First-principles data

NiCo2CuAl4 in R-3m by GGA-PBEsol => mean atomic volume 12 Å3/atom
ternary skutterudite Ge3Ir2Se3 by r²SCAN => mean atomic volume 20 Å3/atom
InBN2 in P-4m2, #115 by PBEsol+D3 => mean atomic volume 10 Å3/atom
ZrCu4In in F-43m, #216 by r2SCAN+rVV10 => mean atomic volume 14 Å3/atom
2H-MoS2 in P63/mmc by r2SCAN+rVV10 => mean atomic volume 18 Å3/atom; vs lab value: volume = 17.73 Å³/atom (diffraction)
MnFe4Ni3 in Pmm2, #25 by MEAM (force field) => mean atomic volume 12 Å3/atom
CsCl-type IrAl by r²SCAN => mean atomic volume 13 Å3/atom
HfPd6Ag in Cmmm, Cmmm order by PET-OMat-S (machine-learned potential) => mean atomic volume 16 Å3/atom
YIn3O3 in P21/m, #11, non-spin-polarized by r²SCAN => mean atomic volume 18 Å3/atom
γ-titanium aluminide, +0.5% [001] uniaxial strain by HSE => mean atomic volume 16 Å3/atom
MgHg7S2Te6 in Pm, #6 by GGA-PBEsol => mean atomic volume 32 Å3/atom
AuAt in C2/m, #12 by r2SCAN+rVV10 => mean atomic volume 36 Å3/atom
NaCl-type ytterbium telluride by BLYP => mean atomic volume 34 Å3/atom; vs lab value: volume = 32.25 Å³/atom (diffraction)
YGaSn2 in I4/mmm by r²SCAN => mean atomic volume 24 Å3/atom
Sr2GeO4 (strontium orthogermanate) in I4/mmm, #139, (001) biaxial strain, ε = +0.5% by r²SCAN => mean atomic volume 13 Å3/atom
Ba3Au2Zn2Sb4 in P-3m1, #164 by r2SCAN+rVV10 => mean atomic volume 30 Å3/atom
Cu4ZnW5O20 in P1, #1 by r2SCAN+U => mean atomic volume 11 Å3/atom
Na2CuHgBr6 in P1 by r2SCAN+rVV10 => mean atomic volume 28 Å3/atom
ZnGe(SO4)3 in R3c, #161 by r²SCAN => mean atomic volume 12 Å3/atom
ZrSi2O6 in C2/c, #15 by r²SCAN => mean atomic volume 13 Å3/atom
Na3Tb2SbTe6 in C2/m by r2SCAN+rVV10 => mean atomic volume 31 Å3/atom
Fe7Co in Fm-3m, #225 by r²SCAN => mean atomic volume 12 Å3/atom
Cu4Re6Te3S8 in R-3c by r²SCAN => mean atomic volume 22 Å3/atom
YAu5 in F-43m by HSEsol => mean atomic volume 19 Å3/atom